DFT results

At the PBEsol level, HgTe [F-43m] shows a volume per atom of 35 A^3/atom. In experiments on HgTe (F-43m), the volume is 33.70 Å³/atom (diffraction). At the PBE level, Al2Os [P6222] (no spin) shows a volume per atom of 14 A^3/atom. According to r2SCAN+D4, AsLiSTe [Pmc21] has a volume per atom of 24 A^3/atom. According to r2SCAN+U, Co2Cs7O10 [Cm] has a volume per atom of 23 A^3/atom.